We ran DFT-HSE06 on orthorhombic RbMoO₃(IO₃) [Pna2₁] and found that its calculated least direct gap is 3.76 eV, its calculated band gap with spin-orbit coupling is 3.75 eV and its calculated least direct gap with spin-orbit coupling is 3.75 eV. Experimentally, it has a band gap of 3.1 eV (approximate).
We ran DFT-HSE06 on orthorhombic Ce₂AcUS₈ [Pmmm] and found that its calculated least direct gap is 1.36 eV.
When monoclinic CsFePuS₃ [P2₁/m] is calculated with DFT-HSE06, the calculated least direct gap is 1.78 eV.
We ran r2SCAN+rVV10 on trigonal (CH₃NH₃)₂AgInBr₆ [P3̄] and found that its calculated least direct gap is 2.59 eV.
We ran DFT-HSE06 on Ac3CoO6 [Cmc21] and found that its calculated least direct gap is 3.24 eV and its calculated band gap with spin-orbit coupling is 3.19 eV.
When triclinic Li₂CaPuCl₈ [P1̄] is calculated with DFT-HSE06, the calculated least direct gap is 2.61 eV.
We ran DFT-HSE06 on rhombohedral AuIrSe₂ [R3̄m] and found that its calculated least direct gap is 2.14 eV, its calculated band gap with spin-orbit coupling is 1.45 eV and its calculated least direct gap with spin-orbit coupling is 2.07 eV.
When monoclinic K₂Cd₂Te₂S [C2/m] is calculated with DFT-HSE06, the calculated least direct gap is 2.44 eV, the calculated band gap with spin-orbit coupling is 2.23 eV and the calculated least direct gap with spin-orbit coupling is 2.23 eV.
When monoclinic C₆H₂Cl₃OTl [C2/c] is calculated with DFT-HSE06, the calculated least direct gap is 3.40 eV, the calculated band gap with spin-orbit coupling is 3.16 eV and the calculated least direct gap with spin-orbit coupling is 3.20 eV.
We ran DFT-HSE06 on monoclinic BaAm(PO₄)₂ [C2/c] and found that its calculated least direct gap is 2.10 eV.
When hexagonal Pm(OH)₃ [P6₃/m] is calculated with DFT-HSE06 (remark: 4f levels left out), the calculated least direct gap is 5.43 eV.
When monoclinic ordered CuBr₀.₅Cl₁.₅ [C2/m] is calculated with DFT-HSE06, the calculated least direct gap is 2.34 eV.
We ran DFT-HSE06 on orthorhombic perovskite RbNbO₃ and found that its calculated least direct gap is 4.65 eV and its calculated band gap with spin-orbit coupling is 3.76 eV.
When rhombohedral NaBO₂ [R3̄c] is calculated with DFT-HSE06, the calculated least direct gap is 6.04 eV and the calculated band gap with spin-orbit coupling is 6.04 eV.
We ran DFT-HSE06 on trigonal RbSrNpBr₆ [P3̄1c] and found that its calculated least direct gap is 3.83 eV.
We ran DFT-HSE06 on tetragonal CaAl₂Se₄ [P4/nbm] and found that its calculated least direct gap is 3.79 eV and its calculated band gap with spin-orbit coupling is 3.42 eV.
We ran DFT-HSE06 on tetragonal SrCuBS₄ [I4/mcm] and found that its calculated least direct gap is 1.01 eV.
When trigonal ordered Cs₁.₅Na₀.₅ZnH₄ [P3̄m1] is calculated with DFT-HSE06, the calculated least direct gap is 4.80 eV and the calculated band gap with spin-orbit coupling is 4.80 eV.
When triclinic Bi₄O₇ [P1̄] is calculated with GW (G₀W₀@r2SCAN), the calculated least direct gap is 2.54 eV, the quasiparticle weight at valence top is 0.75, the quasiparticle weight at conduction bottom is 0.78, the calculated band gap with spin-orbit coupling is 2.35 eV and the calculated least direct gap with spin-orbit coupling is 2.50 eV. As measured, Bi4O7 (P-1) has a band gap of 1.89 eV (optical gap quoted from earlier work).
When monoclinic ordered Mg₂.₇₅Hg₀.₂₅As₂ [C2] is calculated with r2SCANh, the calculated least direct gap is 1.91 eV, the density is 3.73 g/cm³ and the energy above competing phases is 25 meV/atom.
We ran DFT-HSE06 on tetragonal Y₂CuO₄ [I4/mmm] and found that its calculated least direct gap is 3.22 eV.
When trigonal ordered Cs₀.₅K₁.₅NaAs [P3m1] is calculated with DFT-HSE06, the calculated least direct gap is 0.80 eV and the calculated band gap with spin-orbit coupling is 0.73 eV.
When YNiSb [F-43m] is calculated with HSEsol, the calculated least direct gap is 1.57 eV, the calculated band gap with spin-orbit coupling is 0.39 eV, the density is 7.31 g/cm³ and the energy above competing phases is -165 meV/atom.
We ran r2SCAN+rVV10 on cubic Fr₂PtCl₆ [Fm3̄m] and found that its calculated least direct gap is 2.24 eV, its calculated band gap with spin-orbit coupling is 2.06 eV and its calculated least direct gap with spin-orbit coupling is 2.06 eV.
We ran DFT-HSE06 on orthorhombic LiHgAsO₄ [Cmcm] and found that its calculated least direct gap is 2.75 eV.
When triclinic C₁₄H₁₀F₆N₂ [P1̄] is calculated with r2SCAN+rVV10, the calculated least direct gap is 3.18 eV.
We ran DFT-HSE06 on orthorhombic Zn₂InPS₂ [Pca2₁] and found that its calculated least direct gap is 2.49 eV and its calculated band gap with spin-orbit coupling is 2.47 eV.
We ran DFT-HSE06 on hexagonal Cs₆CaS₄ [P6₃mc] and found that its calculated least direct gap is 2.95 eV and its calculated band gap with spin-orbit coupling is 2.95 eV.
When monoclinic CsRb₂ZnF₆ [P2₁/c] is calculated with DFT-HSE06, the calculated least direct gap is 0.93 eV.
When triclinic C₃₂H₂₈Cl₄CuN₆O₂ [P1̄] is calculated with r2SCAN+rVV10, the calculated least direct gap is 1.75 eV.
When PbS2 [Pa-3] is calculated with DFT-HSE06, the calculated least direct gap is 1.84 eV, the calculated band gap with spin-orbit coupling is 1.00 eV and the calculated least direct gap with spin-orbit coupling is 1.00 eV.
When hexagonal BaGa₂O₄ [P6₃22] is calculated with DFT-HSE06, the calculated least direct gap is 4.81 eV and the calculated band gap with spin-orbit coupling is 4.80 eV.